First-principles data

## TiSn2O6 (P42/mnm)
HSE06, of the electrons alone, at long wavelengths results
birefringence Δn: 0.129
index of refraction (n): 2.118

## tetradymite-type Sb2Te2Se (R-3m), temperature: 300
HSE06+D3 results
maximum directional lattice thermal conductivity κ_lat at T = 300 K (BTE with HSE06 force constants): 3.19 W m-1 K-1
mean phonon thermal conductivity κph at 300 K for isotopically pure material (Boltzmann transport, HSE06): 2.37 W m-1 K-1
4ph share of the total scattering rate of heat-carrying phonons at 300 K (HSE06 phonon BTE): 10.0 %
HSE06 BTE mean free path Λ50 at 50% thermal conductivity accumulation at 300 K: 21.6 nm
lattice contribution to the a-axis thermal conductivity at 300 K (HSE06 + BTE): 3.19 W m-1 K-1
BTE-calculated LTC along the b axis at 300 K using HSE06: 3.19 W m-1 K-1

## orthorhombic Co2Si(100)/cubic Al(111) junction
r²SCAN+rVV10 results
work of separation per unit area: 4.36 J/m^2
shortest interatomic distance across the interface: 2.25 Å
work function of the film minus that of the substrate: -0.0834 eV

## (CH3NH3)2NaRuCl6 (C2/m)
r²SCAN+rVV10 results
magnetic moment: 0.04 μB/atom

## K4ThS4 (C2/m)
HSE06 results
computed E_gap: 3.00 eV

## Sr2H3I (P-3m1)
r2SCAN results
high-frequency dielectric constant ε∞: 4.18
ε_ion: 7.03
index of refraction (n): 2.04
birefringence Δn: 0.039
sub-bandgap reflectance: 0.118
electronic polarizability: 14.6 Å³ per formula unit

## CaZrGeO5 (P-1)
a hybrid's calculation of manganese's light (HSE06 ΔSCF on r²SCAN+U's structure, scaled to measurement) results
emission energy Eem of Mn²⁺: 2.003 eV

## CuAu-I ordered InGaAs2 (P-4m2), Si on Ga's site next to Te on As's site, an ordered alloy
r2SCAN results
complex binding energy (isolated defects minus complex) for (Si_Ga–Te_As)^{••} formed from Si_Ga^{•} + Te_As^{•}: -0.45 eV